Computed values

1. Ba4FeIr2O10 (barium iron iridium oxide) (space group Cmc2_1, #36): r2SCAN+U O 2p orbital occupancy per atom 5.1, occupied O 2p band centre relative to EF -3.37 eV
2. rhombohedral CoZrF6: r2SCAN+U electron DOS mass mde 15 m0, effective density of states in the conduction band at 300 K 1.5e+21 cm⁻³, energy separation to the next conduction band of the same spin 0.78 eV, effective hole mass 48 m0, valence-band density-of-states effective mass 29 m0, hole effective density of states (Nv) at 300 K 4e+21 cm⁻³
3. Ag3F4 (silver fluoride) (space group P6_3/m, #176), (10-10) facet, terminated by Ag over F: DFT-r2SCAN γ_surf 0.42 J/m2
4. Ag6SiO4(SeO4) (space group I4_1/amd, #141), mobile electrons: r2SCAN with spin–orbit coupling (remark: The undoped crystal's own electrons and holes change the coefficient by 10 μV/K or more up to 10¹⁹ per cm³ at 300 K, up to 10²⁰ at 600 K and up to 10²⁰ at 900 K, and the second set's often at heavier doping and lower temperature too. Those values hang on the gap, and on giving electrons and holes the same relaxation time. r2SCAN can close a real gap. HSE06 gives these bands a gap of 0.81 eV) highest power factor normalised by the relaxation time at 300 K with a Seebeck coefficient of magnitude no less than 100 microvolts per K 2.8 ×10¹⁰ W/(m K² s), highest power factor normalised by the relaxation time at 600 K with a Seebeck coefficient of magnitude no less than 100 microvolts per K 7.7 ×10¹⁰ W/(m K² s), highest power factor normalised by the relaxation time at 900 K with a Seebeck coefficient of magnitude no less than 100 microvolts per K 15 ×10¹⁰ W/(m K² s)
5. TiN (titanium nitride): DFT-r2SCAN interband ε2 at 3 eV 2.0, interband ε2 at 5 eV 6.1
6. HfTiAl2 (space group P4/mmm), +4.5% shear strain between [001] and [110]: DFT-PBEsol lowest ω_opt(Γ) (< 0 if imaginary) 203.7 cm^-1
7. Th-Au-Hg compound ThAu2Hg (space group Fm-3m, #225): DFT-r2SCAN volume-normalized absorption cross section of a small nanosphere in water (400–700 nm) 26 μm²/μm³, volume-normalized absorption cross section of a small nanosphere in water (700–1350 nm) 3.5 μm²/μm³
8. Rb2Cu2VTe4 (rubidium copper vanadium telluride) (space group C222, #21): r2SCAN+rVV10 V atomic magnetic moment μ(V) 1.43 Bohr magnetons, Te atomic magnetic moment μ(Te) -0.06 Bohr magnetons
9. HfTiSi2As2 (space group P4mm, #99): DFT-r2SCAN Hf-5d N(EF) per eV per Hf atom 0.42, Ti-3d N(EF) per eV per Ti atom 0.56, Si-3p N(EF) per eV per Si atom 0.15, As-4s N(EF) per eV per As atom 0.011, As-4p N(EF) per eV per As atom 0.24
10. TaMoGa (space group I4mm): DFT-r2SCAN interband ε2 at 3 eV 22, interband ε2 at 5 eV 14
11. Ti2VSi2Ge (space group Cmmm): DFT-HSE06 (remark: doubtful: it includes the strain energy of another functional's geometry) ΔEf -0.47 eV/atom
12. orthorhombic SiP (space group Cmc21): DFT-r2SCAN ΔEf -0.18 eV/atom; vs observed: formation enthalpy = -61.9 kJ/mol, or -0.321 eV/atom (298 K)
13. Ta2NbWB4 (tantalum niobium tungsten boride) (space group Amm2, #38): DFT-r2SCAN Ta 5d orbital occupancy per atom 3.9, occupied Ta 5d band centre relative to EF -3.75 eV, Nb 4d orbital occupancy per atom 4.2, occupied Nb 4d band centre relative to EF -3.50 eV, W 5d orbital occupancy per atom 4.9, occupied W 5d band centre relative to EF -3.84 eV
14. Hf3Si2(110) [P4/mbm]/ZnGa2S4(100) [I-4] junction: r2SCAN+rVV10 shortest interatomic distance across the interface 2.46 Å, interface dipole Δ -1.05 eV
15. ZrAuIn (space group F-43m): DFT-r2SCAN (remark: signs depend on the cell's orientation) piezoelectric constant e14 0.25 C/m²
16. Zr-Ga-Bi compound Zr6GaBi (space group Pm-3, #200): DFT-r2SCAN volume-normalized absorption cross section of a small nanosphere in water (400–700 nm) 16 μm²/μm³, volume-normalized absorption cross section of a small nanosphere in water (700–1350 nm) 5.0 μm²/μm³
17. NaCl-type HfC: DFT-r2SCAN interband ε2 at 0.5 eV 24, interband ε2 at 0.75 eV 30, interband ε2 at 1 eV 25, interband ε2 at 1.25 eV 20, interband ε2 at 1.5 eV 17, interband ε2 at 2 eV 14
18. FeBeSi (iron beryllium silicide) (space group Fdd2, #43): DFT-r2SCAN conduction-band effective mass along b 1.9 m0, electron effective mass along c 3.3 m0, electron effective mass along the a axis 3.6 m0
19. Ta4V2Si3C3 (space group C2/c): DFT-r2SCAN density of states at the Fermi energy including spin-orbit interaction 0.44 per eV per atom, cohesive energy including spin-orbit coupling 6.92 eV/atom
20. zircon-type LuVO4 (space group I4_1/amd, #141): WC calculated VBM–CBM gap 2.88 eV; vs observed: band gap = 3.87 eV (luminescence excitation spectra)
21. Fe-Pd-Zn compound FePd5Zn2 (space group Pbam, #55): DFT-r2SCAN net magnetization 0.00 Bohr magnetons per atom
22. Mg2Si (space group Fm-3m): DFT-r2SCAN specific heat capacity at 300 K 0.893 kJ/(kg K)
23. Sr3Ga4O9 (strontium gallium oxide) (space group P-1, #2): DFT-r2SCAN ΔEf -2.55 eV/atom
24. CuHg2AlSe4 (copper mercury aluminum selenide) (space group I-4, #82), antisite Al on the Cu sublattice (Al_Cu), growth conditions most conducive to defect formation: r2SCAN+rVV10 with HSE06 band edges (remark: further charges may be stable) formation energy ΔEf with the Fermi level at the center of the bandgap 0.12 eV